- Cu2MnSn (L21 (Cu2AlMn type), Fm-3m, Z = 4, high-temperature form): unit cell volume (lab-measured) 233.9 Å³, or 14.62 Å³ per atom
- Co2B (tetragonal, I4/mcm, Z = 4): unit cell volume (lab-measured) 106.1 Å³, or 8.84 Å³ per atom
- Cs2BiPWO8 (Ibca, 104 atoms per cell, 293 K, diffraction): unit cell volume (lab-measured) 1923 Å³, or 18.49 Å³ per atom
- YLiF4 (scheelite, I41/a, 24 atoms per cell): unit cell volume (lab-measured) 286.5 Å³, or 11.94 Å³ per atom
- HoSb (rock salt, Fm-3m, 8 atoms per cell, single crystal, single-crystal X-ray diffraction): unit cell volume (lab-measured) 230.3 Å³, or 28.79 Å³ per atom
- Hg5Br2O4 (Ibam, Z = 4, diffraction): unit cell volume (lab-measured) 863.7 Å³, or 19.63 Å³ per atom
- Li4P2O7 (P21/c, 52 atoms per cell, diffraction): unit cell volume (lab-measured) 570.1 Å³, or 10.96 Å³ per atom
- Cs3MnBr5 (Cs3CoCl5 type, I4/mcm, Z = 4, powder, X-ray diffraction): unit cell volume (lab-measured) 1434 Å³, or 39.83 Å³ per atom
- SiO2 (α-quartz, P3121, Z = 3, single crystal): unit cell volume (lab-measured) 112.2 Å³, or 12.47 Å³ per atom
- PtPo2 (Cd(OH)2 type, P-3m1, Z = 1): unit cell volume (lab-measured) 81.77 Å³, or 27.26 Å³ per atom
- K2SrTh2Mo6O24 (P-1, Z = 2, 293 K, diffraction): unit cell volume (lab-measured) 1020 Å³, or 14.57 Å³ per atom
- KBrF4 (I4/mcm, Z = 4, diffraction): unit cell volume (lab-measured) 422.6 Å³, or 17.61 Å³ per atom